DFT results

At the r²SCAN level, Pt2Ge (platinum germanide) (P63/mmc, no. 194) (on the lattice of Ni2Ge) shows a mean nearest-neighbour (NN) spacing of 2.371 Å and a mean distance between the Pt site and its first-shell neighbors of 2.565 Å.
According to r²SCAN, the Y-Cr-Al-Sn compound Y3CrAl3Sn2 (P-62m, no. 189) has a B0 of 76 GPa.
According to r²SCAN+rVV10, SrYMnSe4 (strontium yttrium manganese selenide) (P21/m, no. 11) has a Vzz(Mn) of 5.71 ×10²¹ V/m², an electric field gradient asymmetry η at the manganese nucleus of 0.22, a Mn quadrupolar coupling constant CQ (absolute value) of 45.6 MHz and a Mn NQR frequency ν_NQR (highest line) of 13.5 MHz.
According to PET-MAD-S 1.6 (machine-learned potential), Hf4TaSb4 (I4/m) has an elastic stiffness c44 of 38.87 GPa, a highest zone-center phonon frequency of the computed cell of 177.3 cm-1, an excess enthalpy over a mechanical mixture of I4/m Hf5Sb4 and I4/m Ta5Sb4 of -57.81 meV atom⁻¹ and a νH of 0.237.
At the r²SCAN level, LaMg5P4 (lanthanum magnesium phosphide) (P-3m1, no. 164) shows a La-5d N(EF) per eV per La atom of 0.95, a La-4f N(EF) per eV per La atom of 0.12 and a P-3p N(EF) per eV per P atom of 0.049.
At the HSE06+SOC level, Rb2Se3 (rubidium selenide) (Cmc21, no. 36) shows an intrinsic Seebeck coefficient along the a axis at 900 K of -871 μV/K, a thermoelectric power of the undoped crystal parallel to the b axis at 900 K of -311 μV/K and a thermoelectric power of the undoped crystal parallel to the c axis at 900 K of -708 μV/K.
According to r²SCAN, Pd7Si (Fm-3m) has a formation enthalpy of -0.2 eV atom⁻¹.
At the vdW-DF2 level, PbCdSSe (C2/m) (remark: doubtful) shows an electron effective mass m* of 0.17 mₑ.
According to r²SCAN, Ba2GdPaO6 (barium gadolinium protactinium oxide) (Fm-3m, no. 225) has a cell volume per atom of 17 Å3/atom.
According to PBEsol, the Zn-Au-Ga compound ZnAu2Ga (P63/mmc, no. 194) (at 10 GPa) has a cell volume per atom of 16 Å3/atom.
At the LDA level, the (110) surface of Ir-Co compound Ir4Co5 (I4/mmm, no. 139) (11.0 Å film) shows a computed Eg of 0.0 eV.
At the HSE06 level, the H_i-N_i complex in monoclinic HfO2 (P21/c, no. 14) (remark: the host may rearrange around H_i–N_i(-4); H_i–N_i(-4) may not be converged; H_i–N_i can rearrange into a lower defect; N_i(-3) can rearrange into a lower defect; the host may rearrange around N_i(-3); N_i can rearrange into a lower defect) shows a binding energy of the complex (Fermi level at the conduction band minimum, > 0 is attractive) of -0.30 eV.
According to r²SCAN, Pd5In2Sb (I4/mmm) has a Re(ε) at 633 nm of -6.1 and an absorptive part ε2 of the complex permittivity for 633 nm light of 12.
According to r²SCAN+D4, the (11-20) surface of K2SiH6 (P-3m1, no. 164) (7.9 Å film) has a surface electron affinity of 2.1 eV.
At the r²SCAN level, CuGeO3 (P21/c) shows a phonon contribution to the Helmholtz free energy (T = 50 K) of 73 meV atom⁻¹, a phonon contribution to the Helmholtz free energy (T = 100 K) of 72 meV atom⁻¹, a phonon contribution to the Helmholtz free energy (T = 200 K) of 64 meV atom⁻¹, a phonon contribution to the Helmholtz free energy (T = 298 K) of 49 meV atom⁻¹, a phonon contribution to the Helmholtz free energy (T = 600 K) of -30 meV atom⁻¹ and a phonon contribution to the Helmholtz free energy (T = 1000 K) of -190 meV atom⁻¹.
According to optB86b-vdW, the V-Cu-Al compound VCuAl (P4/nmm, no. 129) (remark: doubtful: it includes the strain energy of another functional's geometry) has a formation enthalpy of -0.2 eV atom⁻¹.
At the GFN1-xTB (tight binding) level, ordered Sn0.25Si0.375Ge0.375 (Pm, no. 6) shows a wavenumber of the lowest-lying optical phonon at the Brillouin zone centre (negative if imaginary) of 32.81 cm-1.
According to r²SCAN, CaMg2AsP (P3m1, no. 156) has a ΔE_hull of 4 meV atom⁻¹, a cohesive energy per atom of 3.49 eV atom⁻¹ and a ρ of 2.88 g cm⁻³.
At the r²SCAN+rVV10 level, TlBaVS4 (thallium barium vanadium sulfide) (P21/m, no. 11) shows a Vzz(Tl) of 1.94 ×10²¹ V/m², an electric field gradient asymmetry η at the thallium nucleus of 0.55, a Vzz(Ba) of -6.48 ×10²¹ V/m², an electric field gradient asymmetry η at the barium nucleus of 0.57, a Ba quadrupolar coupling constant CQ (absolute value) of 37.0 MHz and a Ba NQR frequency ν_NQR (highest line) of 19.4 MHz.
According to r²SCAN, the Rh-Ir compound RhIr5 (P4/mmm, no. 123) has a density of states at the Fermi level of 0.90 per eV per atom.
According to vdW-DF-cx, CsLi2NdAs2 (P-3m1) has a formation enthalpy of -0.9 eV atom⁻¹.
At the TASK level, Ca3NbN3 (calcium niobium nitride) (Cmcm, no. 63) (remark: doubtful) shows a direction-averaged hole mass mh (harmonic mean) of 0.539 mₑ.
According to r²SCAN, Co3RhAs4 (cobalt rhodium arsenide) (Pm, no. 6) has a density of states at the Fermi level of 0.30 per eV per atom.
At the r²SCAN+rVV10 level, Sr2Bi2O2Te3 (C2/m, no. 12) (at 300 K) shows a phonon frequency at 50% of cumulative κ_lat (grain size 100 nm) of 45 cm-1 and a phonon frequency at 90% of cumulative κ_lat (grain size 100 nm) of 149 cm-1.
According to r²SCAN, TbBS3 (Pna21) has a Pugh ratio (K/G) of 1.99, a longitudinal sound velocity vL of 4.75 km s⁻¹, a transverse sound velocity of 2.61 km s⁻¹, an average acoustic velocity of 2.91 km s⁻¹, a Debye temperature θD of 323 K and a κ_min of 0.77 W m-1 K-1.
At the PET-OMat-S (machine-learned potential) level, Ba4SnS5 (barium tin sulfide) (I4/m, no. 87) shows a polycrystalline shear modulus in the Voigt-Reuss-Hill approximation of 24.32 GPa, a Young's modulus (Voigt–Reuss–Hill average) of 61.15 GPa, an elastic stiffness c11 of 86.77 GPa, an elastic stiffness c12 of 23.53 GPa, an elastic stiffness c13 of 15.82 GPa and an elastic stiffness c33 of 94.14 GPa.
At the r²SCAN level, CaNi6Zn6 (Immm) shows a shortest Ni–Zn distance of 2.43 Å, a dNN(Ni–Ni) of 2.46 Å and a shortest Ca–Zn distance of 2.80 Å.
According to r²SCAN+rVV10, the La(110) (Fm-3m)/BaMgF4(010) (Cmc21) interface has a closest atomic contact across the interface of 2.58 Å and an interfacial dipole shift of 0.82 eV.
In experiments on MgO (Fm-3m), the formation enthalpy is -600 kJ/mol (powder, tabulated experimental enthalpy). At the r²SCAN level, MgO (magnesium oxide) (Ibam, no. 72) shows a formation enthalpy of -2.9 eV atom⁻¹.
At the r²SCAN+SOC level, Ba2BN2H (Pnma, no. 62) shows a r2SCAN gap with SOC of 2.73 eV.
At the r²SCAN level, CaCdGa3 (I-4m2) shows a formation enthalpy of -0.4 eV atom⁻¹.
According to TASK, HgSiF6 (R-3) (on the lattice of HgGeF6) has a computed lowest direct bandgap of 5.016 eV.